According to r2SCAN meta-GGA, Zr2NiPdSn2 (space group Pm) has an energy spacing of the two uppermost valence bands of 0.01 eV.
According to r2SCAN meta-GGA, ScHfZr6 (space group P-6m2) has an E_form of -0.02 eV/atom.
At the DFT (PBEsol) level, kesterite Cu2ZnSnS4 (at a pressure of 4 GPa) shows a computed direct gap Eg,dir of 0.271 eV.
According to HSE06 hybrid DFT, ZrCd6 (space group Fm-3m) has a cell volume per atom of 24.4 Å³ per atom.
According to r2SCAN meta-GGA, CaAu3Ge (space group I4mm) has a Ca 3d partial density of states at the Fermi level per eV per Ca atom of 0.30, an Au 5d partial density of states at the Fermi level per eV per Au atom of 0.10, a Ge 4s partial density of states at the Fermi level per eV per Ge atom of 0.062 and a Ge 4p partial density of states at the Fermi level per eV per Ge atom of 0.60.
According to r²SCAN0, pyrite-type SiAs2 (space group Pa-3) has a lattice constant a of 6.000 angstrom. Experimentally, it has a = 6.023 Å (diffraction).
At the r²SCAN+rVV10 with HSE06 band edges level, P63mc CdS(10-10) on F-43m GaAs(111)B shows a valence band offset (CdS relative to GaAs) of -1.01 eV and a conduction band offset (CdS relative to GaAs) of -0.13 eV.
At the DFT (PBEsol) level, HfGeO4 (space group Cmmm) shows a bulk modulus B0 of 228 GPa. Experimentally, HfGeO4 (I41/a) has a bulk modulus of 242 GPa (high-pressure angle-dispersive powder X-ray diffraction).
According to r2SCAN meta-GGA, Ag2HfTiO5 (space group P1) has a crystallographic density Dx of 7.21 g/cc, a formation energy with respect to competing phases of 40 meV atom⁻¹ and an atomisation energy per atom of 5.83 eV/atom.
At the r²SCAN+U level, Ac2ScMoO6 (space group P2_1/c) shows an occupation n_3d per Sc atom of 1.2, a DOS-weighted average of E − E_VBM over occupied Sc 3d states of -4.00 eV, an occupation n_6d per Ac atom of 1.1, a DOS-weighted average of E − E_VBM over occupied Ac 6d states of -3.95 eV, an occupation n_5f per Ac atom of 0.4 and a DOS-weighted average of E − E_VBM over occupied Ac 5f states of -3.41 eV.
According to r2SCAN meta-GGA, BaTiCuAs2 (space group I-4m2) has a T_MFA of 334 K, a Curie–Weiss temperature of 334 K and a spin-wave bandwidth of 569 meV.
At the r2SCAN meta-GGA level, CdZnGa3As3S2 (space group Cmc2_1) shows a total magnetic moment per atom of 0.00 μB/atom.
At the r2SCAN meta-GGA level, Pd6As2Se (space group C2/m) shows an occupation n_4d per Pd atom of 9.2, a band center ε_4d − EF of occupied Pd states of -3.05 eV, an occupation n_4s per As atom of 1.6, a band center ε_4s − EF of occupied As states of -12.02 eV, an occupation n_4p per As atom of 3.3 and a band center ε_4p − EF of occupied As states of -5.02 eV.
According to PET-OMAD-S (machine-learned potential), Ti5AlC2 (space group P-6m2) has a lowest zone-centre optic mode frequency (negative when imaginary) of 75.26 cm-1.
According to PET-OMAD-S (machine-learned potential), Cs2CuInCl6 (space group Fm-3m) has a lowest zone-centre optic mode frequency (negative when imaginary) of 53.95 cm-1.
At the r²SCAN+rVV10 level, P-3m1 CaCd2As2(10-11) on P-3m1 SrMg2As2(10-11), fit 2 shows a work of separation (WoS) of 1.30 J/m^2, a shortest interfacial contact distance of 2.64 angstrom and an interface dipole potential step ΔV of 0.831 eV.
At the MACE-MPA-0 (machine-learned potential) level, Hf2AlO (space group P6_3/mmc) shows a lowest zone-centre optic mode frequency (negative when imaginary) of 55.62 cm-1.
According to r²SCAN+rVV10, cubic Rb2Se(110) with a rhombohedral KErS2(10-14) overlayer has a work of separation (WoS) of 0.386 J/m^2, a shortest interfacial contact distance of 2.95 angstrom and an interface dipole potential step ΔV of 1.01 eV.
According to r2SCAN meta-GGA, Ca4ZrN3 (space group R-3m) has a width of the transparency window above the lowest plasmon of 0.00 eV, a spectral bandwidth of optical hyperbolicity of 0.98 eV, a CIELAB chroma C*ab of 9, a lightness L* of 50, an a* value of 7 and a b* component in CIE L*a*b* color space of -5.
At the DFT (PBEsol) level, Cu2CdSiS3Se (space group Cm) shows a lowest zone-centre optic mode frequency (negative when imaginary) of 53.76 cm-1.
According to HSE06 hybrid DFT, In on Cd's site in HgCdO2 (space group C2/m) (remark: The perfect crystal gains by a distortion that a defect or a carrier set off in another calculation, so it is probably unstable at 0 K, and these numbers are for the undistorted form) has a transition level ε(+/0) measured from the VBM of 1.91 eV and a transition level ε(+/0) measured down from the CBM of 0.07 eV.
At the r²SCAN+rVV10 level, pyroxene-type BiGaO3 shows an E_form of -1.73 eV/atom.
At the r²SCAN+rVV10 with HSE06 band edges level, the V_Bi defect in Ca2BiF (space group P2_1/c) (at the allowed chemical potentials that minimize its formation energy) shows a formation energy with the Fermi level at midgap of 1.44 eV.
At the r²SCAN+rVV10 level, Ac3SbS6 (space group Cmc2_1) shows an EFG Vzz (Sb) of -12.0 ×10²¹ V/m², a η of the EFG at Sb of 0.52, an abs(CQ) for Sb of 157 MHz and a highest zero-field quadrupole resonance frequency of the Sb nuclei of 45.0 MHz.